DFT results

orthorhombic KMgAuTe2 (space group #67) by r2SCAN+rVV10 => energy above hull 37 meV/atom, cohesive energy 3.12 eV/atom, density 5.33 g/cm³, formation energy with spin-orbit coupling -0.795 eV/atom
orthorhombic Y6PdCu5 (space group #65) by r²SCAN => interband ε2 (0.5 eV) 54, interband ε2 (0.75 eV) 41, interband ε2 (1 eV) 29, interband ε2 (1.25 eV) 14, interband ε2 (1.5 eV) 6.8, interband ε2 (2 eV) 6.2
monoclinic Ag5Au4In (space group #12) by r²SCAN => absorption of a small sphere in water (400 to 700 nm) 31 μm²/μm³, absorption of a small sphere in water (700 to 1350 nm) 1.2 μm²/μm³
cubic strontium difluoride (space group #225) by HSEsol => static permittivity 7; vs experiment: static permittivity 6.465 (300 K, capacitance at 1 kHz)
tetragonal Ag2MgGeO4 (space group #82), Co substituting for Mg (Co_Mg) by r2SCAN with HSE06 band edges (remark: further charges may be stable) => transition level above valence band (+1/0) 1.40 eV, transition level below conduction band (+1/0) 0.58 eV
cubic SrSc2O4 (strontium scandate) (space group #227) by r²SCAN => lattice constant a 9.256 Å
monoclinic InGa5S8 (space group #9) by r2SCAN+rVV10 => net moment 0.0 μB/atom
triclinic Bi2AlSe2BrCl4 (space group #2), (101) facet, terminated by a half layer of Br, with Cl beneath, from the bulk band edges by HSE => surface electron affinity 5.2 eV